Calculated properties

According to r2SCAN, Li2MgH4 (space group Cmmm) has a volume per atom of 10.1 Å^3/atom.
When unstrained Li (Im-3m) is measured, the plasma energy is 6.4 eV (Drude fit to optical data) and the plasma energy is 6.4 eV (by fitting optical data). At the PBE level, hcp Li (+1.5% uniaxial strain along [0001]) shows a DOS within ~0.2 eV of EF of 0.485 states/eV per atom, an average Fermi velocity of 7.829 10⁵ m/s, a Drude plasma energy ħω_p averaged over directions of 6.574 eV, an unscreened plasma energy in the basal plane of 6.631 eV, an unscreened plasma frequency along c of 6.459 eV and a ρ0λ averaged over transport directions of 9.587 10⁻¹⁶ Ω m².
According to r2SCAN, monoclinic SrGa₂AsH₂ (space group Cm, monoclinic) has a density ρ of 4.45 g/cm3, an E_hull (compound itself excluded from the hull) of 42 meV/atom and a cohesive energy of the solid of 3.00 eV per atom.
At the r2SCAN, averaged at 300 K level, rhombohedral CdSnI₄ (space group R-3m, rhombohedral) shows an average hole effective mass of 1.42 m_e.
According to PBEsol, trigonal HfTa₂CN₂ (space group P3m1, trigonal) (on the lattice of HfZr2CN2) has an out-of-plane (c-axis) ρλ product of 7.843 10⁻¹⁶ Ω m².
According to MACE-MPA-0 (machine-learned potential), tetragonal W₃Re (space group P4₂/mmc, tetragonal) has a bulk modulus K of 327 GPa.
At the r2SCAN level, orthorhombic TiFeAs (space group Pnma, orthorhombic) shows a density ρ of 7.00 g/cm3, an E_hull (compound itself excluded from the hull) of 38 meV/atom, a cohesive energy of the solid of 4.74 eV per atom and a Fermi-level density of states of 0.50 per eV per atom.
According to r2SCAN+rVV10, from the optical spectrum, K2Cu5P3 (space group R3m) has a free-carrier plasma frequency ωp of 4.30 eV.
When Sr(B(OH)4)2 (monoclinic) is measured, the density is 2.61 g/cm³ (direct density measurement). At the r2SCAN+rVV10 level, tetragonal Sr[B(OH)₄]₂ (space group P4/nnc, tetragonal) shows a density ρ of 2.33 g/cm3, an E_hull (compound itself excluded from the hull) of 88 meV/atom and a cohesive energy of the solid of 4.64 eV per atom.
According to HSEsol, CsCaBi (space group P63/mmc) has a calculated lowest direct bandgap of 0.58 eV, a density ρ of 4.56 g/cm3 and an E_hull (compound itself excluded from the hull) of 227 meV/atom.
Experiment gives PdMg (Pm-3m) a volume of 15.19 Å³/atom (diffraction). According to LDA, B2 PdMg has a volume per atom of 15.1 Å^3/atom.
At the PBE level, hexagonal Li₆B₇C₅ (space group P-62m, hexagonal) shows a net spin moment of 0.00 μB per atom.
According to VASP (mBJ), SiC (3C polytype, 10 µm layer, dopant conc. 5E+15 cm⁻³) (remark: an upper limit) has a log₁₀ J_tun at breakdown of -20 A/cm².
At the HSE06@PBE level, orthorhombic ordered ZrSn₀.₅Ge₀.₅O₄ (space group Cmm2, orthorhombic) shows a calculated minimum vertical band gap of 4.372 eV.
At the r2SCAN level, shandite-type Ni₃Sn₂S₂ (space group R-3m, rhombohedral) (+1.5% biaxial strain in the (0001) plane, other dimensions held) shows a DOS within ~0.2 eV of EF of 0.439 states/eV per atom, an energy relative to the unstrained structure of 3.706 meV/atom and an average of the two in-plane principal stresses (tension taken as positive) of 2.339 GPa.
At the r2SCAN+U level, Fr2NiPdF6 (space group P4/mmm) shows a Js of 0.00 T and an energy gain of the FM state over the most stable alternative spin configuration of -153 meV per magnetic atom.
At the GFN1-xTB (tight binding) level, rock-salt PbTe (+1.5% biaxial strain in the (001) plane) shows an energy relative to the unstrained structure of 12.44 meV/atom and an average of the two in-plane principal stresses (tension taken as positive) of 4.208 GPa.
At the PBEsol level, orthorhombic NaB₂P₂ (space group Pmm2, orthorhombic) shows a density ρ of 2.09 g/cm3 and a Fermi-level density of states of 0.25 per eV per atom.
According to PBEsol, rhombohedral Ta₂MoB₆ (space group R-3m, rhombohedral) has a polycrystalline transverse sound velocity of 4.235 km/s and a θD from the mean sound velocity of 675.0 K.
According to r2SCAN, cubic PtZnAl (space group F-43m, cubic) has an enthalpy of formation of -0.68 eV per atom.
According to PBE, hexagonal PuPd₃B₂ (space group P6/mmm, hexagonal) has a net spin moment of 0.96 μB per atom.
At the r2SCAN+rVV10 level, monoclinic Y₆Cu₃I₂₅ (space group Cm, monoclinic) shows a volume per atom of 42.0 Å^3/atom.
In the lab, InP (F-43m) shows a band gap of 1.35 eV (300 K). According to GW (G0W0@PBE), zinc-blende InP has a calculated energy band gap of 1.28 eV.
According to HSE06, trigonal RbAlMo₂O₈ (space group P-3m1, trigonal) has a high-frequency dielectric constant of 2.70, a lowest zone-centre optical mode frequency of 35 cm^-1 and a highest zone-centre phonon wavenumber with the longitudinal-optical (LO) correction of 1040 cm^-1.
According to r2SCAN, tetragonal Sc₂WO₆ (space group P4₂/mnm, tetragonal) has an enthalpy of formation of -3.20 eV per atom.
According to r2SCAN, LiPdAl2 (space group Fm-3m) has a lowest plasma energy ħω_p over all polarisations of 7.27 eV, a solar-weighted absorptance of a planar surface of 34 %, a quasi-static Q_LSPR (−ε1/ε2) at 633 nm of 0.34, a spectral reflectance at 633 nm of 32 %, a luminous transmittance in daylight (10 nm film) of 61 % and a polarised reflectance contrast ΔR at 633 nm of 0 points.
Experiment gives CaF2 (Fm-3m) at ambient pressure a volume of 13.59 Å³/atom (diffraction). At the LDA level, CaF2 (space group Fm-3m) (at 5 GPa) shows a volume per atom of 12.1 Å^3/atom.
According to VASP (PBEsol with hybrid band edges), a crystal of SnSe grown at anion share 1 and a temperature of 670 °C, with sodium doping of 10^19.2 per cm³ has a log10 of the hole concentration in cm⁻³ of 19.72, an acceptor level above the valence band maximum of 0.00163 eV, a log10 of the compensating charge density in cm⁻³ of 15.76 and a chemical potential excess over saturation of -0.396 eV.
According to SCAN, Sr2CuSbO6 (space group Fm-3m) has a net spin moment of 0.20 μB per atom.
According to LDA+U, the (11-20) facet of rhombohedral ordered Mg₀.₂Zn₀.₈S (space group R3m, rhombohedral) (3.9 Å film) (remark: doubtful: it includes the strain energy of another functional's geometry) has an E_surf of 0.54 J/m².
According to r2SCAN+rVV10, rhombohedral MgGa₂ZrN₄ (space group R3m, rhombohedral) has a density ρ of 5.39 g/cm3 and a cohesive energy of the solid of 5.23 eV per atom.
At the PBE level, anti-K2NiF4-type Sr₄P₂O shows a volume per atom of 26.6 Å^3/atom.